Crystal & Space group & System & Method & Remark & Result & expt. \\
\hline
Ni$_3$Te$_4$ & C2/m, #12 & - & r2SCAN & - & mean Bader charge (Ni) 0.11 e; mean Bader charge (Te) -0.08 e & - \\
cubic PbTiO3 & Pm-3m & electrons & r2SCAN + spin-orbit coupling & - & highest power factor over relaxation time (300 K) 42 ×10¹⁰ W/(m K² s); highest power factor over relaxation time (600 K) 81 ×10¹⁰ W/(m K² s); highest power factor over relaxation time (900 K) 120 ×10¹⁰ W/(m K² s) & - \\
RbGaCl$_4$ (rubidium gallium tetrachloride) & Pnma, #62 & - & r2SCAN+rVV10 shifted to the HSE06 gap & - & refractive index at 589 nm (along a) 1.67; refractive index at 589 nm (along b) 1.66; refractive index at 589 nm (along c) 1.66 & - \\
Ba3Cu2Ga9 & Immm & - & r2SCAN & - & nearest neighbours (Cu–Ga) 2.51 Å; nearest neighbours (Ga–Ga) 2.65 Å; nearest neighbours (Ba–Ga) 3.36 Å; nearest neighbours (Ba–Ba) 3.63 Å & - \\
Sc$_5$CSe$_4$ & I4/mmm, #139 & - & r2SCAN & - & mean Bader charge (Sc) 1.62 e; mean Bader charge (C) -2.20 e; mean Bader charge (Se) -1.48 e & - \\
Tl$_2$ZnSnTe$_4$(310) & I$\bar{4}$2m, #121 & - & r2SCAN+rVV10 & - & surface energy 0.4 J/m² & - \\
full-Heusler Pd$_2$TiSn(111) & - & - & r2SCAN & - & surface energy 1.4 J/m² & - \\
CaInMo$_2$O$_8$ & I$\bar{4}$, #82 & - & r2SCAN+U & - & largest spin moment within a sphere 0.44 μB & - \\
PaVCo$_2$H$_6$ & R$\bar{3}$m, #166 & - & HSE06 & - & calculated band gap 0.0 eV & - \\
La$_2$ZnO$_4$ & I4/mmm, #139 & - & the learned potential PET-MAD, at its own relaxed structure and not DFT's & - & volume in a learned potential, at its own relaxed structure 14.52 Å³ per atom; formation energy in a learned potential, at its own relaxed structures -3.052 eV per atom; energy above rivals in a learned potential, at its own relaxed structures 57 meV per atom & - \\
La$_4$Pt$_2$Bi & Cmcm, #63 & - & r2SCAN & - & volume 32 Å³ per atom & - \\
CuAsS$_2$ & R$\bar{3}$, #148 & - & r2SCAN & - & band centre from the valence band top (filled shells, S 3p) -3.83 eV & - \\
CaNiGa$_2$(010) & Cmcm, #63 & no spin & r2SCAN & - & work function 2.4 eV & - \\
BiInO$_3$ (bismuth indate) & Pnma, #62 & O 1s, reference: IrO2, in space group 136 & r2SCAN & - & binding energy from the valence band top 528.23 eV; binding energy shift -1.77 eV; initial state part of the shift -2.64 eV; screening part of the shift 0.87 eV & - \\
K$_3$TaPo$_4$ & I$\bar{4}$3m, #217 & - & r2SCAN+rVV10 & One compound that might be among its lowest competing phases, Ta21Po13 (structure by analogy, space group P6mm, with 136 atoms in its primitive cell), went uncalculated, so the energy above the hull may be too low & energy above hull 19 meV/atom & - \\
RbSn$_4$S$_8$ & C2/m, #12 & at 600 K & r2SCAN+rVV10 & metallic, and in good metals electrons carry most of the heat; the lattice part leaves out scattering by electrons, so may be too high & lattice thermal conductivity (a) 1.6 W/(m K); lattice thermal conductivity (b) 1.6 W/(m K); lattice thermal conductivity (c) 0.74 W/(m K) & - \\
orthorhombic YAlO$_3$(100)/orthorhombic Si$_2$N$_2$O(110) heterointerface & - & - & r2SCAN+rVV10 with HSE06 band edges & - & valence offset (film less substrate) -0.474 eV; conduction offset (film less substrate) 0.231 eV & - \\
La8Al2Sb2SeS3 & C2/m & - & LDA & - & density of states within about 0.4 eV of the Fermi level 0.526 states/eV per atom & - \\
Sr$_2$Zn$_3$As$_2$O$_2$(105) & I4/mmm, #139 & - & band alignment in G0W0 (on r2SCAN's bands) & - & surface ionisation energy by G0W0 at the most stable face 4.60 eV; surface electron affinity by G0W0 2.89 eV & - \\
Zr3Zn & I4/mmm & (101) surface & r2SCAN & - & surface energy 1.8 J/m² & - \\
Ti$_6$ZnAs$_2$ & P$\bar{6}$2m, #189 & - & r2SCAN & - & bulk modulus 140 GPa & - \\
rock-salt uranium monoarsenide & - & - & SevenNet-l3i5 (machine-learned potential) & - & volume 24 Å³ per atom & volume = 23.96 Å³/atom (diffraction) \\
K$_2$Ca$_6$Si$_4$O$_{15}$ & P2/c, #13 & Li at the Ca position, site 2e at 0 0.7 0.25, in the growth that favours it most & r2SCAN with HSE06 band edges & further charges may be stable & formation energy with Fermi level at valence band top (charge 0) 1.32 eV; formation energy with Fermi level at valence band top (charge -1) 2.79 eV & - \\
CuZn$_2$In & P2$_1$/m, #11 & - & r2SCAN & - & field gradient Vzz (Cu) -1.15 ×10²¹ V/m²; field gradient's asymmetry (Cu) 0.88; quadrupole coupling size (Cu) 6.09 MHz; highest NQR line (Cu) 3.41 MHz; field gradient Vzz (Zn) 2.50 ×10²¹ V/m²; field gradient's asymmetry (Zn) 0.78 & - \\